Task: estimate the DFT-PBEsol result for NaCl-type scandium monosulphide.
Answer: DOS near E_F (about ±0.2 eV) 0.505 states/eV per atom, average v_F 7.534 10⁵ m/s, Voigt–Reuss–Hill shear modulus 58.56 GPa, VRH-averaged elastic modulus E 149.4 GPa, elastic stiffness constant C11 269.9 GPa and elastic stiffness constant C12 31.34 GPa

Q: What does DFT (LDA) give for TiNi2Sn [Fm-3m] (under an applied pressure of 6 GPa)?
A: The DOS near E_F (about ±0.2 eV) is 0.604 states/eV per atom and the average v_F is 3.260 10⁵ m/s.

Task: estimate the DFT-r2SCAN result for D022-TiGa3 [I4/mmm] (+1% biaxial strain in the (001) plane, other dimensions held).
Answer: DOS near E_F (about ±0.2 eV) 0.350 states/eV per atom, average v_F 5.776 10⁵ m/s, strain-induced change in total energy 2.867 meV atom⁻¹ and average of the two in-plane principal stresses (tension taken as positive) 2.859 GPa

Experiment gives unstrained V (Im-3m) a plasma energy of 5.2 eV, a plasma energy of 5.29 eV (from infrared Drude fit, optical) and a plasma energy of 4.9 eV (295 K, Drude fit).
Q: What does DFT-PBE give for bcc vanadium metal (under biaxial strain of +1% in the (001) plane, other dimensions fixed)?
A: The DOS near E_F (about ±0.2 eV) is 1.838 states/eV per atom, the average v_F is 3.807 10⁵ m/s, the Drude ħω_p (rms average over x, y and z) is 7.897 eV, the ab-plane unscreened plasma frequency is 7.874 eV, the Drude plasma energy ħω_p along the c axis is 7.943 eV and the bulk resistivity × MFP, directional mean is 3.569 10⁻¹⁶ Ω m².

Q: What does SCAN give for hexagonal tantalum diboride?
A: The DOS near E_F (about ±0.2 eV) is 0.324 states/eV per atom and the average v_F is 9.185 10⁵ m/s.

Task: estimate the DFT-r2SCAN result for Hf2CO [P-3m1].
Answer: DOS near E_F (about ±0.2 eV) 0.229 states/eV per atom, average v_F 3.694 10⁵ m/s, Voigt–Reuss–Hill shear modulus 127.3 GPa, VRH-averaged elastic modulus E 320.1 GPa, elastic stiffness constant C11 454.2 GPa and elastic stiffness constant C12 114.2 GPa

In experiments on unstrained Al (Fm-3m), the plasma energy is 14.98 eV, the plasma energy is 15.1 eV (Drude plasma energy), the plasma energy is 12.5 eV (Drude fit to optical data) and the product of resistivity and mean free path is 7.6 10⁻¹⁶ Ω m² (single crystal, by Fuchs' model, residual resistivity against thickness).
Q: What does PBE+D4 give for Al [Fm-3m] (+1.5% biaxial strain in the (001) plane, other dimensions held)?
A: The DOS near E_F (about ±0.2 eV) is 0.386 states/eV per atom, the average v_F is 14.90 10⁵ m/s, the Drude ħω_p (rms average over x, y and z) is 12.45 eV, the ab-plane unscreened plasma frequency is 12.53 eV, the Drude plasma energy ħω_p along the c axis is 12.30 eV and the bulk resistivity × MFP, directional mean is 5.022 10⁻¹⁶ Ω m².

Task: estimate the WC result for MoPt2 [Immm].
Answer: DOS near E_F (about ±0.2 eV) 0.622 states/eV per atom and average v_F 5.262 10⁵ m/s